First-principles data

PtV2C [No. 194] | r²SCAN | calculated band-gap energy 0.00 eV
Li3Zn2OsO6 [C2/m] | r²SCAN | calculated band-gap energy 1.34 eV
RbTl3Te2O6 [No. 176] | r2SCAN+rVV10 | largest Brillouin scattering figure of merit n⁷p²/ρv 664.5 10⁻⁹ m² s/kg | dn_avg/dP 54.86 10⁻³ per GPa | highest photoelastic stress coefficient 51.8 per TPa | maximum acousto-optic figure of merit M_2 for longitudinal waves 201.43 10⁻¹⁵ s³/kg
WAg2Te4 [No. 121] | HSE06 | calculated band-gap energy 0.98 eV
ScBaGeH [No. 187] | PBEsol (remark: without LO-TO splitting) | highest-frequency Γ mode without LO–TO splitting 747 cm^-1
K2NiF4-type MgK2F4 | r²SCAN | formation energy from the elements -3.39 eV atom⁻¹
famatinite Cu3SbS4 [No. 121] | PBEsol (remark: doubtful) | phonon resistivity ρ_ph perpendicular to c at T = 300 K 68.39 μΩ·cm | ρ_c (phonon-limited, 300 K) 105.1 μΩ·cm | λ_e-ph 0.257 | mean free path l_e of conduction electrons at 300 K 6.686 nm
Th2La [No. 129] | PBEsol | mean atomic volume 31.4 A^3/atom
AcCeF6 [No. 11] | PBEsol | formation energy from the elements -4.07 eV atom⁻¹
NiThSi [No. 194], non-spin-polarized | r²SCAN | density 9.08 g/cm³ | cohesive energy E_c 5.90 eV atom⁻¹ | DOS at the Fermi level 0.814 per eV per atom
SnNbScB2 [No. 156] | PBEsol, harmonic | softest optical mode frequency at q = 0 in GGA-PBEsol (negative if unstable) 90 cm^-1 | highest zone-centre vibrational frequency in PBEsol neglecting LO–TO splitting 696 cm^-1 | PBEsol-calculated frequency of the lowest-lying cell-doubling phonon (negative for an unstable mode) 62 cm^-1 | PBEsol frequency of the most unstable phonon mode (negative, or 0 if no mode is unstable) 0 cm^-1 | PBEsol highest phonon frequency ω_max 749 cm^-1 | ⟨ω_ph⟩ from PBEsol 357 cm^-1
Li5NCl2 [I-4m2] | the Bethe-Salpeter equation (on r2SCAN's bands) | S_1 exciton binding energy (BSE) 0.775 eV | singlet–triplet energy gap ΔE_ST 209.8 meV
BeMoB [No. 109] | r²SCAN | magnetic moment 0.00 μB/atom
ringwoodite (dimagnesium silicate), P = 7.5 GPa | PET-MAD-S 1.6 (machine-learned potential) | mean atomic volume 9.0 A^3/atom; vs measured: Mg2SiO4 (Fd-3m) at ambient pressure: volume 9.36 Å³/atom (diffraction)
NaHCl2 [No. 12] | r2SCAN+rVV10 | compression modulus 15 GPa
BaW2P2 [P-6m2] | r²SCAN | density 7.50 g/cm³ | cohesive energy E_c 5.54 eV atom⁻¹ | DOS at the Fermi level 0.29 per eV per atom